First-principles data

Compound & Symmetry & System & lab value & Theory & Result \\
\hline
CaSnS2 & P21/c & - & - & r²SCAN+rVV10 & formation energy per atom -1.4 eV per atom \\
NiCu2Al3 & #123 & - & - & PBEsol & a-axis length 2.956 Å; lattice constant c 8.558 Å; crystallographic density D_x 5.922 g cm⁻³; ⟨d_NN⟩ 2.517 Å \\
double perovskite Ca2CrOsO6 & - & transition: Curie & - & r²SCAN+rVV10 fit to orders, Monte Carlo & Curie point from a fit to magnetic orderings 391 K \\
MnNbI6 & #146 & - & - & r²SCAN+U+rVV10 & crystallographic density D_x 5.14 g cm⁻³; energy above the convex hull of competing phases 25 meV/atom \\
HgGeO3 & #148 & - & - & r²SCAN+rVV10 & cell volume per atom 12 Å3/atom \\
BaSn3 & #194 & - & - & phonons alone in r²SCAN, at 300 K & electron λ_mfp (300 K, r2SCAN) 5.1 nm \\
B32 lithium aluminide & - & +1.5% strain applied along the [111] axis & - & PW91 & ρλ figure of merit for c-axis transport 27.18 10⁻¹⁶ Ω m²; strain-induced change in total energy 1.110 meV/atom; applied uniaxial stress (σ > 0 for tension) 1.566 GPa \\
Ba2Ag & #225 & - & - & r²SCAN & formation energy per atom -0.1 eV per atom \\
spinel Y2CdSe4 & - & - & - & HSE06 & calculated direct gap E_g^dir 1.49 eV \\
ordered In0.5Ga0.5Se & #160 & - & - & PBE+D3 & direction-averaged hole mass m_h (harmonic mean) 0.124 m_e \\
double perovskite Tb2NiMnO6 & - & - & - & r²SCAN+U & modulus of elasticity in shear 92.3 GPa; Young's modulus 239 GPa \\
B1 baria & - & under 3 GPa & BaO (NaCl type, Fm-3m) at ambient pressure: Debye temperature = 291 K (from elastic constants); BaO (rock salt, Fm-3m) at ambient pressure: Poisson's ratio = 0.282 (280 K, adiabatic, Hill average of single-crystal constants, ultrasonic pulse), longitudinal speed of sound = 4.528 km/s (296 K, adiabatic, Hill average of single-crystal constants, ultrasonic pulse), transverse speed of sound = 2.473 km/s (280 K, adiabatic, Hill average of single-crystal constants, ultrasonic pulse) & PBEsol & ν_H 0.311; longitudinal wave velocity of the polycrystalline aggregate 4.767 km s⁻¹; polycrystalline transverse sound velocity 2.499 km s⁻¹; Θ_D (elastic) 306.8 K \\
PtAg3 & Pm-3m & - & - & linear response in r²SCAN & electron-phonon coupling constant λ (r2SCAN) 0.12 \\
Ru2ZrGa & #225 & - & - & isotropic Eliashberg theory in PBEsol & isotropic Migdal–Eliashberg critical temperature 0.6 K \\
ordered Cd0.2Zn0.8Se & #119 & - & - & r²SCAN & cell volume per atom 24 Å3/atom \\
Mg3SbN & #194 & - & - & r²SCAN & crystallographic density D_x 4.06 g cm⁻³; energy above the convex hull of competing phases 41 meV/atom; atomization energy per atom 3.21 eV per atom \\
In3P4H3 & #186 & - & - & HSE06 & calculated direct gap E_g^dir 1.95 eV; crystallographic density D_x 3.70 g cm⁻³ \\
NiAg & I41/amd & - & - & PET-OMat-S (machine-learned potential) & elastic stiffness coefficient c11 138.6 GPa; elastic stiffness coefficient c12 146.8 GPa; elastic stiffness coefficient c13 115.2 GPa; elastic stiffness coefficient c33 173.7 GPa; elastic stiffness coefficient c44 53.50 GPa \\
MoMn2B & #63 & - & - & a learned potential, quasi-harmonic to first order, on a structure that the potential relaxed and DFT didn't & average linear thermal expansion coefficient at 300 K (machine-learning potential) 8.9 ppm/°C; average Grüneisen parameter at 300 K from a machine-learning potential 2.02; constant-volume temperature derivative of pressure at 300 K from a machine-learned force field 6.44 MPa/K; axial thermal expansivity along a at T = 300 K using a machine-learned force field 21.7 ppm/°C; linear thermal expansion coefficient along the b axis at 300 K from a machine-learned potential 1.4 ppm/°C; linear thermal expansion coefficient α_c at 300 K calculated with a machine learning interatomic potential 3.7 ppm/°C \\
HfO2 (hafnium(IV) oxide) & #154 & - & - & PBEsol & ⟨d_NN⟩ 1.936 Å; a-axis length 6.125 Å; mean bond length between the Hf site and its 4 nearest neighbours 1.936 Å \\
LiInSe2 (lithium selenoindate) & #164 & - & - & HSEsol & cell volume per atom 21 Å3/atom \\
InMo3Se3 & #176 & - & - & r²SCAN+rVV10 & net spin moment 0.0 μB/atom \\
O3-sodium cobalt oxide & #166 & (0001)-plane biaxial strain: +1%, cell clamped out of plane & - & PET-OMAD-S (machine-learned potential) & strain-induced change in total energy 2.389 meV/atom; mean biaxial stress (tension positive) 4.109 GPa \\
Sm2CdGe2 & #127 & - & - & PBE & formation energy per atom -0.7 eV per atom \\
LiScCrF6 & #13 & - & - & r²SCAN+rVV10 & net spin moment 0.0 μB/atom \\
rock-salt strontium monosulfide & #225 & +1.2% isotropic strain within the (001) plane & - & PET-MAD-S 1.6 (machine-learned potential) & strain-induced change in total energy 3.144 meV/atom; mean biaxial stress (tension positive) 1.476 GPa \\
FeO(OH) & P212121 & - & FeO(OH) (Cmc21): volume = 9.32 Å³/atom (diffraction) & r²SCAN+U & cell volume per atom 8 Å3/atom \\
Cs2HgPdBr6 & I4/mmm & - & - & r²SCAN+rVV10 & cell volume per atom 33 Å3/atom \\
MgCdHg4O6 & #156 & - & - & revPBE & calculated band gap E_g 0.0 eV \\
HgMnSSe & #8 & +1.5% isotropic strain within the (001) plane & - & LDA & net spin moment 0.0 μB/atom \\
CaMnBr4 & #43 & - & - & r²SCAN+U+rVV10 & crystallographic density D_x 3.94 g cm⁻³; energy above the convex hull of competing phases 37 meV/atom \\
Al3SiO5N & P1 & - & - & HSE06 & calculated direct gap E_g^dir 6.52 eV \\